orthorhombic SnTe3 in Cmcm, no. 63; r2SCAN+rVV10; E_f -0.1 eV/atom
Sc2Au8Al in Immm; DFT (r2SCAN); E_f -0.5 eV/atom
NbAlF3 in Pm-3m; rev-vdW-DF2 (remark: doubtful: it includes the strain energy of another functional's geometry); E_f -1.6 eV/atom
rhombohedral K3Sn(B12Br12)Br3 in R3, no. 146; DFT (r2SCAN); E_f -0.8 eV/atom
Hf2CoPt9 in P4/mmm; DFT (r2SCAN); E_f -0.8 eV/atom
triclinic Mn2WO5 in P1, no. 1; r2SCAN+U; E_f -2.1 eV/atom
MnP-type PtGe in Pnma, no. 62; DFT (r2SCAN); E_f -0.5 eV/atom [lab value: formation enthalpy -91 kJ/mol (by direct synthesis calorimetry)]
hexagonal ScO in P6_3/m, no. 176; DFT (r2SCAN); E_f -3.1 eV/atom
trigonal Co7Pd2Ni5 in P3m1, no. 156; DFT (r2SCAN) (remark: doubtful: it includes the strain energy of another functional's geometry); E_f 0.1 eV/atom
tetragonal Ba2Sc2O5 in P4/mmm, no. 123; DFT (r2SCAN); E_f -3.4 eV/atom
monoclinic HfW2O8 in C2/c, no. 15; r2SCANh; E_f -2.7 eV/atom
GeAs4Se4 in P-3m1; r2SCAN+D4; E_f -0.1 eV/atom
triclinic NaTi2Ge2NOF18 in P-1, no. 2; DFT (r2SCAN); E_f -2.8 eV/atom
tetragonal Mg2TiO4 in I4/mmm, no. 139; RPA@r2SCAN; E_f -2.7 eV/atom [lab value: Mg2TiO4 (Fd-3m): formation enthalpy -2164 kJ/mol (298 K)]
tetragonal Hf2FeIr2CuGa2 in P-4m2, no. 115; DFT (r2SCAN); E_f -0.6 eV/atom
PdCuZn2 in P4/mmm; DFT (r2SCAN); E_f -0.3 eV/atom
Fe2HfSnO6 in P1; r2SCAN+U; E_f -2.3 eV/atom
tetragonal Ba2NiRh3Sn4 in P-4m2, no. 115; DFT (r2SCAN); E_f -0.6 eV/atom
CH7Ga3O in P-1; HSE06+D3(BJ) (remark: doubtful: it includes the strain energy of another functional's geometry); E_f 0.1 eV/atom
tetragonal CrTa2O6 in P4_2/mnm, no. 136; DFT (r2SCAN); E_f -2.8 eV/atom
monoclinic CaNiP2O7 in P2_1/c, no. 14; r2SCAN+U; E_f -2.6 eV/atom
monoclinic Tl3Y2PuS6 in C2/m, no. 12; r2SCAN+rVV10; E_f -1.7 eV/atom
monoclinic C12H22IPSi in P2_1, no. 4; r2SCAN+rVV10; E_f -0.2 eV/atom
cubic Mg2Ti3Se8 in P2_13, no. 198; DFT (r2SCAN); E_f -1.3 eV/atom
monoclinic C4HAs5 in P2_1/c, no. 14; optPBE-vdW (remark: doubtful: it includes the strain energy of another functional's geometry); E_f 0.5 eV/atom
CaSnF6 in R-3; DFT (r2SCAN); E_f -3.3 eV/atom
rhombohedral BaSr2(PO4)2 in R-3m, no. 166; r2SCAN0; E_f -3.2 eV/atom
rhombohedral Rh4Sb3AsSe4 in R3, no. 146; SevenNet-l3i5+D3(BJ) (machine-learned potential); E_f -0.6 eV/atom
orthorhombic ordered Ga0.2In0.8N in Imm2, no. 44; DFT-PBEsol; E_f -0.1 eV/atom
monoclinic MgZr4Se8 in C2/m, no. 12; DFT (r2SCAN); E_f -1.6 eV/atom
orthorhombic Ag4Au3Ge in Immm, no. 71; DFT (r2SCAN); E_f 0.1 eV/atom
beta-HfNBr in R-3m, no. 166; r2SCAN+rVV10; E_f -2.0 eV/atom